1. FePt3 in Pmmn, no. 59: r²SCAN energy above hull 64 meV/atom, cohesive energy 5.66 eV/atom, states at Fermi level 0.65 per eV per atom, unenhanced Sommerfeld coefficient 6.12 mJ/(mol K²), density 18.09 g/cm³, formation energy with spin-orbit coupling -0.218 eV/atom [lab value: FePt3 (Pm-3m): formation enthalpy = -82.6 kJ/mol; FePt3 (isoferroplatinum, Pm-3m): density = 18.42 g/cm³ (calculated from X-ray cell)]
2. NiAuSn in Pnma, no. 62: r²SCAN energy above hull 6 meV/atom, cohesive energy 3.93 eV/atom, states at Fermi level 0.43 per eV per atom, unenhanced Sommerfeld coefficient 3.00 mJ/(mol K²), density 11.79 g/cm³, formation energy with spin-orbit coupling -0.153 eV/atom
3. ScTi3N4 in Cmmm, no. 65: r²SCAN energy above hull 11 meV/atom, cohesive energy 6.65 eV/atom, states at Fermi level 0.38 per eV per atom, unenhanced Sommerfeld coefficient 7.12 mJ/(mol K²), density 5.14 g/cm³
4. Sr3Pd2Bi3 in Cmcm: r2SCAN+rVV10 energy above hull 7 meV/atom, cohesive energy 3.67 eV/atom, states at Fermi level 0.32 per eV per atom, unenhanced Sommerfeld coefficient 6.08 mJ/(mol K²), density 8.03 g/cm³, formation energy with spin-orbit coupling -0.856 eV/atom
5. Pt4Au5 in I4/mmm, no. 139: r²SCAN energy above hull 41 meV/atom, cohesive energy 4.38 eV/atom, states at Fermi level 0.65 per eV per atom, unenhanced Sommerfeld coefficient 13.77 mJ/(mol K²), density 19.78 g/cm³, formation energy with spin-orbit coupling 0.030 eV/atom
6. BaMn2Ru4O11 in C2/c: r2SCAN+U energy above hull 4 meV/atom, states at Fermi level 0.29 per eV per atom, unenhanced Sommerfeld coefficient 12.6 mJ/(mol K²), density 6.64 g/cm³
7. Cr2TeSe2 in Immm, no. 71: r²SCAN energy above hull 114 meV/atom, cohesive energy 3.46 eV/atom, states at Fermi level 0.30 per eV per atom, unenhanced Sommerfeld coefficient 3.55 mJ/(mol K²), density 5.59 g/cm³, formation energy with spin-orbit coupling -0.593 eV/atom
8. CsEuHgTe3 in Cmcm, no. 63: r2SCAN+rVV10 energy above hull 15 meV/atom, cohesive energy 3.00 eV/atom, states at Fermi level 0.58 per eV per atom, unenhanced Sommerfeld coefficient 8.16 mJ/(mol K²), density 6.37 g/cm³, formation energy with spin-orbit coupling -1.111 eV/atom